First-principles data

r2SCAN meta-GGA predicts that Ag₇SeS₂F₂ (space group Imm2) has an unscreened plasma frequency of 1.67 eV, a root-mean-square Fermi velocity of 2.77 ×10⁵ m/s, an interconnect figure of merit ρλ of 55.0 ×10⁻¹⁶ Ω m², a lowest plasma frequency ω_p of 0.80 eV, a maximum plasma frequency of 2.63 eV and a ρ × λ (best axis) of 24.4 ×10⁻¹⁶ Ω m².
PBEsol+DMFT predicts that V₃Te₂Se₄ (space group Cm) has a maximum long-time d-shell magnetic moment in the paramagnetic phase of 0.573 μB, a largest equal-time local magnetic moment of any d shell of 1.963 μB and a quasiparticle mass renormalization of 1.446.
r2SCAN meta-GGA gives Pd₆Ag₅Al (space group Cmmm) a Bader volume averaged over Pd sites of 17.3 Å3, a Bader volume averaged over Ag sites of 15.7 Å3 and a Bader volume averaged over Al sites of 6.8 Å3.
r2SCAN shifted to the HSE06 gap gives BaMg₂F₆ (space group P4/mmm) a long-wavelength index of refraction of 1.42, an ε_∞ of 2.03, a refractive index at a wavelength of 589 nm of 1.43, a static electronic birefringence of 0.002, a birefringence value (Δn) at λ = 589 nm of 0.002 and an Abbe value of 110.
r2SCAN meta-GGA predicts that RbK(NO₃)₂ (space group C2/c) has a splitting of the top two valence bands of 0.03 eV.
DFT (PBEsol) gives YScCuNi (space group F-43m) a ρ(300 K) of 26 μΩ·cm.
r2SCAN+rVV10 gives LiSr₂Ge₃ (space group Fmmm) an a-axis plasma frequency of 1.66 eV, a plasma frequency for light polarized along b of 1.15 eV, an ω_p (E ∥ c) of 1.12 eV and an ω_p (maximum over directions) of 1.66 eV.
r2SCAN meta-GGA predicts that V₂CoIr₅ (space group Pbam) has a Bader volume averaged over V sites of 8.5 Å3, a Bader volume averaged over Co sites of 10.2 Å3 and a Bader volume averaged over Ir sites of 16.0 Å3.
r2SCAN meta-GGA predicts that La₆MgZn₅ (space group Immm) has an optical dielectric constant (real part, 633 nm) of -4.1 and an optical dielectric constant (imaginary part, 633 nm) of 22.
r2SCAN meta-GGA gives Sr₂PtP₂ (space group C2/m) an E_form of -1.2 eV per atom.
r2SCAN+D3(BJ) predicts that zinc indium selenide (space group R3m) (+3% biaxial strain in the (0001) plane) has a volume of 27 Å³ per atom. Experiment gives unstrained ZnIn2Se4 (I-4) a volume of 26.60 Å³/atom (diffraction).
DFT-LDA gives In2AlPSb2 (space group Cm) a lowest ω_opt(Γ) (< 0 if imaginary) of 48.40 cm^-1.
r2SCAN meta-GGA predicts that Sr₂FeCrAsO₃ (space group P4/nmm) (at 300 K) has a phonon frequency at 50% of cumulative κ_lat (grain size 100 nm) of 84 cm^-1 and a phonon frequency at 90% of cumulative κ_lat (grain size 100 nm) of 269 cm^-1.
r2SCAN meta-GGA predicts that ScCo₄Al (space group F-43m) has a Co–Co nearest-neighbor distance of 2.39 angstrom, a minimum Co–Al interatomic distance of 2.81 angstrom and a minimum Sc–Co interatomic distance of 2.81 angstrom.
HSE06 hybrid DFT gives the Si(Al)-Hᵢ complex in θ-aluminum(III) oxide (space group C2/m) a complex binding energy for (Si(Al)-Hᵢ)[2+] from Si(Al)[+] + Hᵢ[+] (positive if bound) of -0.44 eV and a complex binding energy for (Si(Al)-Hᵢ)[0] from Si(Al)[+] + Hᵢ[−] (positive if bound) of 1.04 eV.
r2SCAN+rVV10 predicts that BaCa₂Bi₂ (space group P-3m1) (at 600 K) has a size of cubic forces relative to harmonic forces in per cent for classical thermal motion of 29, a 100 × τ_4ph⁻¹/τ_total⁻¹ for heat-carrying modes of 18 and a 100 × κ_C/(κ_P + κ_C) of 4.